First-principles data

Calculations on SrNi3O6 in P-31m, #162 with r²SCAN+rVV10 yield a largest atomic moment of 1.55 μB, a magnetisation of 0.00 T and a lead of parallel spins over the best other order of -6 meV per magnetic atom.

Calculations on KSr2CoO4 in C2/c, #15 with r²SCAN+U yield a largest atomic moment of 2.65 μB, a magnetisation of 0.36 T and a lead of parallel spins over the best other order of 1 meV per magnetic atom.

With r²SCAN+U, we obtain for Sr2CoGe2O7 in P-421m, #113 (remark: the magnetic order is undecided) a largest atomic moment of 2.50 μB, a magnetisation of 0.00 T and a lead of parallel spins over the best other order of -3 meV per magnetic atom. In the lab, it shows an ordered moment of 2.81 μB (for Co, 2.5 K, neutron powder diffraction) and a saturation moment per atom of 0.275 μB (in a saturating field, along c, 1.4 K, pulsed-field magnetization).

With DFT-r2SCAN, we obtain for CsKFe2S4 in P-1, #2 a largest atomic moment of 3.27 μB, a magnetisation of 0.00 T and a lead of parallel spins over the best other order of -585 meV per magnetic atom.

With r²SCAN+rVV10, we obtain for CoBr2 (cobalt bromide) in P-3m1, #164 a largest atomic moment of 2.58 μB, a magnetisation of 0.00 T and a lead of parallel spins over the best other order of -4.6 meV per magnetic atom. Experimentally, it has an ordered moment of 2.8 μB (hexagonal, for Co, neutron diffraction).

With DFT-r2SCAN, we obtain for TiTaCo6 in Amm2, #38 a largest atomic moment of 1.56 μB, a magnetisation of 0.00 T, a size of the spin polarisation at Fermi level of 0.0 % and a lead of parallel spins over the best other order of -9.1 meV per magnetic atom.

With DFT-PBE, we obtain for NiPt5Cu4 in P42, #77 a largest atomic moment of 0.59 μB, a magnetisation of 0.09 T, a size of the spin polarisation at Fermi level of 34 % and a lead of parallel spins over the best other order of 8 meV per magnetic atom.

Calculations on Ba2CrS3 in P4/nmm, #129 with DFT-r2SCAN yield a largest atomic moment of 3.30 μB, a magnetisation of 0.28 T, a size of the spin polarisation at Fermi level of 100 % and a lead of parallel spins over the best other order of 0.0 meV per magnetic atom.